Calculated properties

* SnS2 [Fd-3m], -3.6% uniaxial strain along [001], other dimensions held: LDA (remark: without LO-TO splitting) highest optical phonon frequency at Γ 328 cm⁻¹; vs measured: unstrained SnS2 (P-3m1): highest zone-centre phonon 339 cm⁻¹ (single crystal, room-temperature far-infrared reflectivity)
* TiTa2Ru [Immm]: GGA-PBEsol (remark: without LO-TO splitting) highest optical phonon frequency at Γ 263 cm⁻¹
* tetragonal SrAgO2 [P4/mmm]: MACE-MPA-0 (machine-learned potential) (remark: without LO-TO splitting) highest optical phonon frequency at Γ 498 cm⁻¹
* cubic Mn7Ni [Im-3m]: PET-OMat-S (machine-learned potential) (remark: without LO-TO splitting) highest optical phonon frequency at Γ 277 cm⁻¹
* hexagonal W3N [P6_322]: MACE-MPA-0 (machine-learned potential) (remark: without LO-TO splitting) highest optical phonon frequency at Γ 419 cm⁻¹
* bixbyite thulium(III) oxide: r²SCAN (remark: without LO-TO splitting) highest optical phonon frequency at Γ 616 cm⁻¹; vs measured: highest zone-centre phonon 604 cm⁻¹ (powder, Raman)
* Zr4Ta4AgAu3 [I4mm]: GGA-PBEsol (remark: without LO-TO splitting) highest optical phonon frequency at Γ 201 cm⁻¹
* orthorhombic Cu2CdTiS2Se2 [Fmm2]: HSE (remark: without LO-TO splitting) highest optical phonon frequency at Γ 401 cm⁻¹
* BaInFeF6 [P3m1]: GGA-PBEsol (remark: without LO-TO splitting) highest optical phonon frequency at Γ 483 cm⁻¹
* rhombohedral Mg2CdTeO6 [R3]: GGA-PBEsol (remark: without LO-TO splitting) highest optical phonon frequency at Γ 676 cm⁻¹
* cubic TiFeNiAl [F-43m], (001) in-plane biaxial strain of +3%: PET-OMat-S (machine-learned potential) (remark: without LO-TO splitting) highest optical phonon frequency at Γ 351 cm⁻¹
* tetragonal In2Cu2Sn3 [I4/mmm]: GGA-PBEsol (remark: without LO-TO splitting) highest optical phonon frequency at Γ 128 cm⁻¹
* orthorhombic YNbO2(SeO3)2 [Cmce]: r²SCAN (remark: has imaginary modes; without LO-TO splitting) highest optical phonon frequency at Γ 951 cm⁻¹
* RbAu2PTe4 [I222]: MACE-MPA-0 (machine-learned potential) (remark: without LO-TO splitting) highest optical phonon frequency at Γ 323 cm⁻¹
* Ga3Al2N3P2 [R3m]: GGA-PBEsol (remark: without LO-TO splitting) highest optical phonon frequency at Γ 702 cm⁻¹
* orthorhombic magnesium aluminate [Cmcm], uniaxial [100] strain of +1.5%: r²SCAN (remark: without LO-TO splitting) highest optical phonon frequency at Γ 807 cm⁻¹; vs measured: unstrained MgAl2O4 (cubic spinel, Fd-3m): highest zone-centre phonon 768 cm⁻¹ (single crystal, confocal Raman)
* rock-salt TiC [Fm-3m], +2% uniaxial strain along [111]: GFN1-xTB (tight binding) (remark: without LO-TO splitting) highest optical phonon frequency at Γ 376 cm⁻¹
* tetragonal SmMg2H7 [P4_12_12]: r²SCAN (remark: without LO-TO splitting) highest optical phonon frequency at Γ 1369 cm⁻¹
* tetragonal Hf4PtPd [P4/mmm]: PET-OMAD-S (machine-learned potential) (remark: without LO-TO splitting) highest optical phonon frequency at Γ 169 cm⁻¹
* monoclinic In3GaAsSb3 [Pm]: PET-MAD-S 1.6 (machine-learned potential) (remark: without LO-TO splitting) highest optical phonon frequency at Γ 227 cm⁻¹
* tetragonal Pt5SiAs [P4/mmm]: r²SCAN (remark: without LO-TO splitting) highest optical phonon frequency at Γ 231 cm⁻¹
* monoclinic BaCaCoO4 [P2_1/m]: r2SCAN+U (remark: has imaginary modes; without LO-TO splitting) highest optical phonon frequency at Γ 744 cm⁻¹
* Wadsley–Roth Nb9O21(PO4) [I-4]: r²SCAN (remark: has imaginary modes; without LO-TO splitting) highest optical phonon frequency at Γ 1082 cm⁻¹
* monoclinic Cd6Se4TeS [Cm]: Stillinger-Weber (force field) (remark: without LO-TO splitting) highest optical phonon frequency at Γ 353 cm⁻¹
* orthorhombic YMnAl2 [Cmcm]: HSE (remark: without LO-TO splitting) highest optical phonon frequency at Γ 356 cm⁻¹
* tetragonal ScPd5As [P4/mmm]: GGA-PBEsol (remark: without LO-TO splitting) highest optical phonon frequency at Γ 250 cm⁻¹
* CaAl2Si2-type BaMg2As2 [P-3m1]: r2SCAN+rVV10 (remark: without LO-TO splitting) highest optical phonon frequency at Γ 276 cm⁻¹
* orthorhombic mercury tetraborate [Cmcm]: r²SCAN (remark: without LO-TO splitting) highest optical phonon frequency at Γ 1199 cm⁻¹
* tetragonal Heusler FeRh2Sb: r²SCAN (remark: without LO-TO splitting) highest optical phonon frequency at Γ 215 cm⁻¹
* hexagonal MgLuZn [P-62m]: r²SCAN (remark: without LO-TO splitting) highest optical phonon frequency at Γ 262 cm⁻¹
* φ-AgIn2, (001) in-plane biaxial strain of -1%: HSE (remark: without LO-TO splitting) highest optical phonon frequency at Γ 167 cm⁻¹
* monoclinic Ag2Al2TeSe3 [C2]: r2SCAN+rVV10 (remark: without LO-TO splitting) highest optical phonon frequency at Γ 358 cm⁻¹